Simulation summary

When C (diamond, Fd-3m) is measured, the cohesive energy is 713 kJ/mol (enthalpy of atomization). When C (graphite, P63/mmc) is measured, the Sommerfeld coefficient is 0.014 mJ/(mol K²). When C (hexagonal diamond (lonsdaleite, 2H), P63/mmc) is measured, the density is 3.52 g/cm³ (theoretical density from lattice constants). According to r²SCAN+rVV10, 3R graphite (C) has a distance to the convex hull of 0.0 meV per atom, an E_coh of 7.71 eV per atom, a D(E_F) of 0.002 per eV per atom, a band-structure Sommerfeld coefficient γ_band of 0.005 mJ/(mol K²) and a D_calc of 2.28 g/cm^3.
According to r²SCAN, CaCuF4 (#140) has a constant-volume heat capacity at 50 K of 21.0 J/(mol K), a constant-volume heat capacity at 100 K of 61.2 J/(mol K), a constant-volume heat capacity at 200 K of 108.6 J/(mol K), a constant-volume heat capacity at 298 K of 127.8 J/(mol K), a constant-volume heat capacity at 600 K of 143.4 J/(mol K) and a constant-volume heat capacity at 1000 K of 147.6 J/(mol K).
According to r²SCAN, TaW3 (#71) has a constant-volume heat capacity at 50 K of 23.6 J/(mol K), a constant-volume heat capacity at 100 K of 64.4 J/(mol K), a constant-volume heat capacity at 200 K of 88.8 J/(mol K), a constant-volume heat capacity at 298 K of 94.4 J/(mol K), a constant-volume heat capacity at 600 K of 98.4 J/(mol K) and a constant-volume heat capacity at 1000 K of 99.2 J/(mol K).
At the r²SCAN level, Sc2Ru3Sn (#65) shows a distance to the convex hull of 21 meV per atom, an E_coh of 5.57 eV per atom, a D(E_F) of 0.57 per eV per atom, a band-structure Sommerfeld coefficient γ_band of 8.10 mJ/(mol K²), a D_calc of 8.71 g/cm^3 and a formation energy per atom including spin-orbit coupling of -0.530 eV per atom.
According to r²SCAN, Ba2Ge3 (#63) has a distance to the convex hull of 64 meV per atom, an E_coh of 3.75 eV per atom, a D(E_F) of 0.56 per eV per atom, a band-structure Sommerfeld coefficient γ_band of 6.65 mJ/(mol K²) and a D_calc of 5.44 g/cm^3.
At the r²SCAN level, Sc3Rh4Ga8 (#225) shows a distance to the convex hull of 36 meV per atom, an E_coh of 4.53 eV per atom, a D(E_F) of 0.37 per eV per atom, a band-structure Sommerfeld coefficient γ_band of 13.1 mJ/(mol K²) and a D_calc of 7.80 g/cm^3.
At the r²SCAN+U+rVV10 level, RbCu2OsCl8 (#2) shows a distance to the convex hull of 42 meV per atom, a D(E_F) of 0.15 per eV per atom, a band-structure Sommerfeld coefficient γ_band of 4.2 mJ/(mol K²), a D_calc of 3.80 g/cm^3 and a formation energy per atom including spin-orbit coupling of -0.941 eV per atom.
Experimentally, Th2SbN2 (I4/mmm) has a density of 9.17 g/cm³ ((Na0.25Bi0.75)2O2Cl type, X-ray density). According to r²SCAN, Th2SbN2 (#139) has a distance to the convex hull of 0.0 meV per atom, an E_coh of 6.55 eV per atom, a D(E_F) of 0.18 per eV per atom, a band-structure Sommerfeld coefficient γ_band of 2.05 mJ/(mol K²), a D_calc of 8.94 g/cm^3 and a formation energy per atom including spin-orbit coupling of -1.756 eV per atom.
Measurements on LaZn11 (I41/amd) find a Sommerfeld coefficient of 10.3 mJ/(mol K²) and a density of 7.27 g/cm³ (BaCd11 type, X-ray density, X-ray powder diffraction). According to r²SCAN, LaZn11 (#141) has a distance to the convex hull of 0.0 meV per atom, an E_coh of 1.94 eV per atom, a D(E_F) of 0.25 per eV per atom, a band-structure Sommerfeld coefficient γ_band of 7.1 mJ/(mol K²) and a D_calc of 7.54 g/cm^3.
At the r²SCAN level, Mn4C (Pm-3m) shows a distance to the convex hull of 0.0 meV per atom, an E_coh of 4.18 eV per atom, a D(E_F) of 0.42 per eV per atom, a band-structure Sommerfeld coefficient γ_band of 4.95 mJ/(mol K²) and a D_calc of 6.02 g/cm^3.
According to r²SCAN, Ag4Mo2O9 (#2) has a distance to the convex hull of 51 meV per atom, an E_coh of 4.40 eV per atom, a D(E_F) of 0.30 per eV per atom, a band-structure Sommerfeld coefficient γ_band of 10.8 mJ/(mol K²) and a D_calc of 6.47 g/cm^3.
According to r²SCAN+rVV10, Na4UTe5 (#87) has a distance to the convex hull of 90 meV per atom, an E_coh of 3.23 eV per atom, a D(E_F) of 0.46 per eV per atom, a band-structure Sommerfeld coefficient γ_band of 10.9 mJ/(mol K²), a D_calc of 5.13 g/cm^3 and a formation energy per atom including spin-orbit coupling of -0.939 eV per atom.
At the r²SCAN level, Ra5CmO6 (#12) shows a distance to the convex hull of 48 meV per atom, an E_coh of 4.93 eV per atom, a D(E_F) of 0.19 per eV per atom, a band-structure Sommerfeld coefficient γ_band of 0.55 ×10⁻⁴ k_B/K per atom, a D_calc of 9.38 g/cm^3 and a total moment μ_tot of 0.00 μB per formula unit.
According to r²SCAN, NdPt2B (P6222) (remark: 4f levels left out) has a distance to the convex hull of 0.0 meV per atom, a D(E_F) of 0.25 per eV per atom, a band-structure Sommerfeld coefficient γ_band of 2.36 mJ/(mol K²), a D_calc of 13.19 g/cm^3 and a formation energy per atom including spin-orbit coupling of -0.998 eV per atom.
At the r²SCAN+rVV10 level, Tl2CrPaSe4 (P2/m) shows a distance to the convex hull of 43 meV per atom, an E_coh of 4.21 eV per atom, a D(E_F) of 0.29 per eV per atom, a band-structure Sommerfeld coefficient γ_band of 5.52 mJ/(mol K²), a D_calc of 7.82 g/cm^3 and a formation energy per atom including spin-orbit coupling of -0.918 eV per atom.
At the r²SCAN+rVV10 level, amorphous BNH (atomic ratio B:N:H = 37:32:31, density 2.405 g/cm³) (remark: a learned potential made the glass; the glass is under strong stress) shows a vibrational entropy at 300 K of 0.609 k_B per atom and a zero-point energy per atom of 196 meV per atom.
At the r²SCAN level, PtIn2 with 1 of 14 In atoms replaced by Sn shows a relative formation volume ΔV_f/V_elements of -3.44 %, a Δ_fH of -0.608 eV/atom and an energy relative to competing phases of -0.0068 eV/atom.
At the PBEsol+DMFT level, Y2Rh2In (#71) shows a γ of 7.705 mJ/(mol K²).
According to r²SCAN, YMgAg6 (#12) has a distance to the convex hull of 36 meV per atom, an E_coh of 3.04 eV per atom, a D(E_F) of 0.40 per eV per atom, a band-structure Sommerfeld coefficient γ_band of 7.60 mJ/(mol K²) and a D_calc of 8.40 g/cm^3.
At the r²SCAN+rVV10 level, amorphous C65H22Si13 at 2.106 g/cm³ (remark: a learned potential made the glass) shows a vibrational entropy at 300 K of 0.878 k_B per atom and a zero-point energy per atom of 177 meV per atom.
According to r²SCAN+U, MnTaO4 (#2) has a constant-volume heat capacity at 50 K of 13.2 J/(mol K), a constant-volume heat capacity at 100 K of 40.8 J/(mol K), a constant-volume heat capacity at 200 K of 86.4 J/(mol K), a constant-volume heat capacity at 298 K of 111.0 J/(mol K), a constant-volume heat capacity at 600 K of 137.4 J/(mol K) and a constant-volume heat capacity at 1000 K of 145.2 J/(mol K).
At the r²SCAN+rVV10 level, amorphous Si0.7Zn0.24Al0.06O1.73 (remark: a learned potential made the glass) shows a vibrational entropy at 300 K of 1.96 k_B per atom and a zero-point energy per atom of 95.5 meV per atom.
At the r²SCAN level, Y3FeAl3Ge2 (#189) shows a distance to the convex hull of 0.0 meV per atom, an E_coh of 4.66 eV per atom, a D(E_F) of 0.09 per eV per atom, a band-structure Sommerfeld coefficient γ_band of 1.98 mJ/(mol K²) and a D_calc of 5.19 g/cm^3.
At the r²SCAN level, Ba2Zn4InSn3 (P-4m2) shows a distance to the convex hull of 0.0 meV per atom, an E_coh of 2.68 eV per atom, a D(E_F) of 0.27 per eV per atom, a band-structure Sommerfeld coefficient γ_band of 6.3 mJ/(mol K²), a D_calc of 6.58 g/cm^3 and a formation energy per atom including spin-orbit coupling of -0.468 eV per atom.